Computed values

Crystal & Space group & Case & experiment & Functional & Result \\
\hline
Li$_{2}$Co$_{3}$TeO$_{8}$ & C2/m, #12 & - & - & r²SCAN+U & density ρ 5.16 g/cm3; E$_{compound}$ − E$_{competing}$ phases 38 meV atom⁻¹ \\
potassium copper thorium telluride (KCuThTe$_{3}$) & Cmcm, #63 & - & - & DFT-HSE06 & calculated bandgap 1.64 eV \\
LuYSb2 & R-3m & - & - & DFT-r2SCAN & density ρ 7.27 g/cm3; E$_{compound}$ − E$_{competing}$ phases 1 meV atom⁻¹; E$_{coh}$ per atom 4.69 eV atom⁻¹; total density of states (TDOS) at E$_{F}$ 0.11 per eV per atom \\
B3 beryllium selenide & - & - & - & DFT-PBEsol & lattice thermal conductivity at 300 K, averaged over x, y and z 110.7 W/m-K; direction-averaged lattice contribution to the thermal conductivity at 300 K with every element isotopically pure 270.6 W/m-K \\
h-gallium(II) telluride & - & - & GaTe (P63/mmc): smallest direct gap = 1.45 eV (film, optical transmission) & HSE06+D3(BJ) & calculated smallest direct gap 1.183 eV \\
Sn$_{3}$SeS$_{2}$ & P2$_{1}$/m, #11 & - & - & vdW-DF-cx & volume 24.4 Å³ per atom \\
β-cristobalite silicon dioxide & I$\bar{4}$2d, #122 & - & SiO2 (P3221): volume = 12.56 Å³/atom (diffraction) & AM05 & volume 15.7 Å³ per atom \\
LiNiAsH & P-6m2 & - & - & DFT-r2SCAN & calculated bandgap 0.00 eV \\
boron nitride & F$\bar{4}$3m, #216 & -3% equibiaxial strain in (110) & unstrained BN (F-43m): volume = 5.91 Å³/atom (diffraction) & GFN1-xTB (tight binding) & volume 5.6 Å³ per atom \\
lithium scandium titanium oxide (LiScTiO$_{4}$) & Imma, #74 & - & - & DFT-r2SCAN & density ρ 3.44 g/cm3; E$_{compound}$ − E$_{competing}$ phases 46 meV atom⁻¹; E$_{coh}$ per atom 6.37 eV atom⁻¹ \\
manganese beryllium silicide (Mn$_{2}$Be$_{3}$Si) & P6$_{3}$/mmc, #194 & - & - & DFT-PBE & volume 9.5 Å³ per atom \\
cadmium(II) oxide & Fm$\bar{3}$m, #225 & - & volume = 12.95 Å³/atom (diffraction) & DFT-PBEsol & volume 13.0 Å³ per atom \\
Li-Au compound LiAu$_{2}$ & Immm, #71 & - & - & DFT-r2SCAN & E$_{compound}$ − E$_{competing}$ phases 25 meV atom⁻¹ \\
BaLa$_{2}$ON$_{2}$ & Cm, #8 & - & - & DFT-r2SCAN & volume 20.0 Å³ per atom \\
Ti-Ag compound Ti$_{2}$Ag & I4/mmm, #139 & +1.5% equibiaxial strain in (001) & - & DFT-PBEsol & ρλ perpendicular to the c-axis 18.13 10⁻¹⁶ Ω m²; ρλ figure of merit for c-axis transport 10.60 10⁻¹⁶ Ω m²; strain energy per atom 1.034 meV atom⁻¹; mean in-plane stress (negative in compression) 1.098 GPa \\
TiNbSiGe & Cmm2, #35 & - & - & DFT-PBEsol & enthalpy of formation -0.46 eV atom⁻¹ \\
cadmium iodide (CdI) & P$\bar{3}$m1, #164 & - & - & r²SCAN+rVV10 & density ρ 5.36 g/cm3; E$_{compound}$ − E$_{competing}$ phases 57 meV atom⁻¹; E$_{coh}$ per atom 1.87 eV atom⁻¹ \\
Mn-Fe-Pd compound MnFePd$_{2}$ & P4/mmm, #123 & - & - & DFT-r2SCAN & highest magnetic moment on any atom 4.07 μB; μ$_{0M}$ 0.00 T; magnitude of the spin polarization at the Fermi level 0.0 %; energy of the lowest non-ferromagnetic order relative to the ferromagnetic state -21 meV per magnetic atom \\
SnGe & F-43m & +1.5% biaxial strain in the (001) plane & - & PET-OMAD-S (machine-learned potential) & volume 28.9 Å³ per atom \\
WMoNi2Ir2 & Pmma & - & - & DFT-r2SCAN & volume 13.4 Å³ per atom \\
scandium oxysulphide & P$\bar{3}$m1, #164 & temperature: 300, carriers: holes, doping: 19 & - & AMSET in r²SCAN with spin-orbit coupling & AMSET thermopower at 300 K for 10¹⁹ cm⁻³ hole doping 332 uV/K \\
Ra$_{3}$AsI$_{3}$ & R3c, #161 & - & - & r²SCAN+rVV10 & enthalpy of formation -1.81 eV atom⁻¹ \\
CoMn(SeO$_{3}$)$_{2}$ & P2$_{1}$/c, #14 & transition: Néel & - & r²SCAN+U fit to orders, Monte Carlo & antiferromagnetic ordering temperature T_N by total-energy mapping 36 K \\
rubidium nickel telluride (RbNi$_{2}$Te$_{2}$) & I4/mmm, #139 & - & - & r²SCAN+rVV10 & density ρ 6.21 g/cm3; E$_{compound}$ − E$_{competing}$ phases 33 meV atom⁻¹; E$_{coh}$ per atom 3.60 eV atom⁻¹; total density of states (TDOS) at E$_{F}$ 0.33 per eV per atom \\
ordered Mg$_{0.5}$Cd$_{0.5}$Se & R3m, #160 & - & - & DFT-PBE & calculated smallest direct gap 1.243 eV \\
NaPb$_{2}$IO$_{6}$ & Fm$\bar{3}$m, #225 & - & - & DFT-HSE06 & volume 13.7 Å³ per atom \\
beta-manganese(IV) oxide & P4$_{2}$/mnm, #136 & double counting: following, kelvin: 600 & MnO2 (β, P42/mnm): band gap = 0.26 eV & PBEsol+DMFT at 600 K with no U on the anions, paramagnetic & DMFT-calculated electronic gap of the paramagnet 0.8 eV; max. long-lived local moment m$_{z}$ (DMFT, PM phase) 2.8 μB; largest DMFT instantaneous local moment m$_{inst}$ along the spin quantisation axis 3.03 μB \\
zirconium beryllium silicide (ZrBeSi) & I4$_{1}$md, #109 & - & ZrBeSi (filled NiAs type, P63/mmc): density = 4.95 g/cm³ (X-ray diffraction) & DFT-r2SCAN & density ρ 4.87 g/cm3; E$_{compound}$ − E$_{competing}$ phases -103 meV atom⁻¹; E$_{coh}$ per atom 5.50 eV atom⁻¹; total density of states (TDOS) at E$_{F}$ 0.06 per eV per atom \\
fcc aluminium & - & under an applied pressure of 6 GPa & Al (Fm-3m) at ambient pressure: longitudinal speed of sound = 6.32 km/s (at 5 MHz), transverse speed of sound = 3.04 km/s (approximate); Al (fcc, Fm-3m) at ambient pressure: Debye temperature = 390 K (calorimetric, approximate) & PET-OMAD-S (machine-learned potential) & longitudinal sound speed in the polycrystalline material 7.682 km/s; polycrystalline shear wave velocity 4.021 km/s; Debye temperature Θ$_{D}$ from the average sound velocity 541.2 K \\
Mg-Ni-Zn-Al compound MgNiZnAl & F$\bar{4}$3m, #216 & - & - & DFT-r2SCAN & density ρ 5.24 g/cm3; E$_{coh}$ per atom 3.06 eV atom⁻¹; total density of states (TDOS) at E$_{F}$ 0.292 per eV per atom \\
Pb$_{3}$(CN$_{2}$)S$_{2}$ & Cmc2$_{1}$, #36 & - & - & r²SCAN+rVV10 & frequency of the lowest Γ-point optical mode 19 1/cm; ω$_{max}$(Γ) with LO–TO splitting 2038 1/cm \\
sodium iridium oxide (Na$_{2}$IrO$_{4}$) & Pbam, #55 & - & - & r²SCAN+rVV10 & density ρ 6.05 g/cm3; E$_{compound}$ − E$_{competing}$ phases -7 meV atom⁻¹; E$_{coh}$ per atom 4.34 eV atom⁻¹; total density of states (TDOS) at E$_{F}$ 0.56 per eV per atom \\